- non-crystalline zirconium-aluminum-oxygen (18.2 at.% Zr, 18.2 at.% Al and 63.6 at.% O), vanadium at the zirconium position: HSE06 hybrid DFT (remark: this method failed its lab check; a learned potential made the glass) std. dev. of the +1/0 charge transition level (above VBM, over sites) 0.26 eV, std. dev. of the 0/-1 charge transition level (above VBM, over sites) 0.40 eV, std. dev. of the -1/-2 charge transition level (above VBM, over sites) 0.26 eV
- SrBi2O4 (C2/m): r²SCAN+D3(BJ) lowest ω_opt(Γ) (< 0 if imaginary) 35.18 cm^-1
- NiPt₈ (I4/mmm, #139): r2SCAN meta-GGA Ni-projected spin moment magnitude from a calculation with spin-orbit coupling 1.13 μB
- InTe₄Zr₂ (P2/m, #10): SG4 calculated energy gap 0.00 eV
- Br₆CsNpRb (P3̄1c, #163): r²SCAN+U valence band edge splitting ΔE_v between spin channels 0.19 eV, E_CBM(opposite spin) − E_CBM 0.79 eV
- Fe6Co2Al (P-3m1): r2SCAN meta-GGA formation energy -0.18 eV atom⁻¹
- FePt₄ (I4/m, #87): r2SCAN meta-GGA formation energy -0.19 eV atom⁻¹
- AgBa₃BiO₆ (R3̄c, #167): r2SCAN meta-GGA effective mass of holes in the a–b plane 6.7 mₑ, hole effective mass along [001] 1.9 mₑ
- KH₄C₂PO₆ (P2₁, #4): r2SCAN meta-GGA ν of the strongest IR band 2454 cm^-1, integrated IR intensity (strongest peak) 4427 km/mol, total IR intensity 13988 km/mol, wavenumber of the highest-lying longitudinal polar phonon 3113 cm^-1
- GaP₃Te₄Y₈ (R3̄m, #166): r²SCAN+rVV10 real dielectric function ε_1(633 nm) 4.8, ε_2 at 633 nm 5.2
- Bi₂EuMgRb₂ (P4̄m2, #115): r²SCAN+rVV10 Eu-projected spin moment magnitude from a calculation with spin-orbit coupling 6.86 μB
- Ba₄Sb₄Te₁₁ (Pnnm, #58): r²SCAN+rVV10 formation energy -0.96 eV atom⁻¹
- AuRbScTe₃ (P2₁/m, #11): r²SCAN+rVV10 DOS at E_F with SOC 0.31 per eV per atom
- Ag₃Ni₂Rh (P4/mmm, #123): MACE-MPA-0 (machine-learned potential) lowest ω_opt(Γ) (< 0 if imaginary) 68.08 cm^-1
- K2HfWO6 (Fm-3m): WC (remark: doubtful) m_h* (harmonic average over directions) 1.569 mₑ
- Mo2CuAl5 (P4/mmm): r2SCAN meta-GGA interband imaginary permittivity ε″ at 0.5 eV 1.9, interband imaginary permittivity ε″ at 0.75 eV 4.6, interband imaginary permittivity ε″ at 1 eV 11, interband imaginary permittivity ε″ at 1.25 eV 14, interband imaginary permittivity ε″ at 1.5 eV 15, interband imaginary permittivity ε″ at 2 eV 19
- diamond-cubic Ge (Fd-3m), P on Ge's site next to interstitial F: r2SCAN meta-GGA complex binding energy (P_{Ge}• + Fᵢ′ → (P_{Ge}–Fᵢ)×, positive = bound) 0.41 eV
- WZ InP, -0.75% [11̄00] uniaxial strain: HSE06 hybrid DFT calculated energy gap 1.45 eV [experiment: InP (P63mc): band gap 1.42 eV (nanostructure, 300 K, photoluminescence)]
- CaNi3(P2O7)2 (P21/c), at 300 K: r²SCAN+U κ_L along a 3.2 W m⁻¹ K⁻¹, lattice thermal conductivity along the b axis 3.1 W m⁻¹ K⁻¹, κ_lat (c axis) 3.4 W m⁻¹ K⁻¹
- In₈La (I4/mmm, #139): r2SCAN meta-GGA unscreened intraband plasma energy 5.37 eV, minimum unscreened plasma energy over polarizations 5.19 eV, lowest plasmon energy 11.22 eV, plasmonic figure of merit −ε′/ε″ at 633 nm 1.2, solar absorptance α_s (opaque) 19 %, daylight transmission at 10 nm thickness 12 %
- Co₃Ni (P4/mmm, #123): r2SCAN meta-GGA colour parameter L* 83, redness (a*) 3, b* (CIELAB color) 1, chroma in the CIE L*a*b* colour space 3
- CuPt-ordered GaAlAs2 (R3m), at 1.5 GPa: PET-OMAD-S (machine-learned potential) κ_l,avg (300 K) 32.21 W m⁻¹ K⁻¹, lattice thermal conductivity κ_⊥ (normal to c) at 300 K 33.06 W m⁻¹ K⁻¹, c-axis κ_lat at 300 K 30.52 W m⁻¹ K⁻¹, directionally averaged lattice thermal conductivity at 300 K without isotope scattering 32.58 W m⁻¹ K⁻¹ [experiment: Al0.5Ga0.5As (alloy, F-43m) at ambient pressure: thermal conductivity 11 W/(m K) (alloy)]
- Ca₂ZnN₂ (110) with a hexagonal BN (0001) overlayer: r²SCAN+rVV10 with HSE06 band edges VBO (BN − Ca₂ZnN₂) -1.52 eV, CBO (BN − Ca₂ZnN₂) 2.40 eV
- C₁₂H₁₆Cl₂N₂Si (P1̄, #2): HSE06 hybrid DFT calculated min. direct gap 4.55 eV, calculated electronic band gap E_g with SOC included 4.52 eV